DFT results

- lead/aluminum phosphide (110) interface: r2SCAN meta-GGA interface energy 0.89 J/m²
- MnP-type iridium monosilicide [Pnma, orthorhombic]: r2SCAN meta-GGA volume 14.1 Å³ per atom [experiment: volume 13.99 Å³/atom (diffraction)]